Computed values

r2SCAN + spin-orbit coupling predicts that Cs₂TeF₆ in P3̄m1 has a valence-band spin splitting Δv of 0.00 meV, a valence-band spin-splitting strength αv of 0.00 eV Å, a conduction-band spin splitting of 0.00 meV and a spin-splitting parameter α of the conduction band of 0.00 eV Å.
PBEsol gives SrMg2Zn2Ga2 in R-3m (remark: without LO-TO splitting) a highest Γ-point phonon frequency of 248 cm⁻¹.
WC gives ScLaAs in P4/nmm a volume of 24.3 A^3/atom.
r2SCAN+rVV10 gives InAgBaP₂ in C2/m a conduction-band effective mass of 0.19 m_e.
HSE06 predicts that TaKB₂O₆ in Pmn2₁ has an optical dielectric constant of 2.92, a refr. index of 1.71, an optical anisotropy Δn of 0.021, a normal-incidence reflectance below the band gap of 0.068 and an αe of 12.5 Å³ per formula unit.
Experimentally, Ga2Te5 (I4/m) has a smallest direct gap of 1.36 eV (film, optical absorption corrected for scattering). DD-r2SCANH+SOC predicts that digallium pentatelluride (Ga₂Te₅) in I4/m has a calculated bandgap energy of 1.57 eV.
r2SCAN predicts that InZnIrLa₂ in P2₁/m has a ⟨V_Bader⟩(La) of 24.4 Å³, a ⟨V_Bader⟩(Ir) of 26.8 Å³, a ⟨V_Bader⟩(Zn) of 19.1 Å³ and a ⟨V_Bader⟩(In) of 34.1 Å³.
r2SCAN predicts that TaPaBaO₆ in P3̄1c has a hole eff. mass (ab plane) of 2.1 m_e and an effective hole mass along the crystallographic c axis of 5.3 m_e.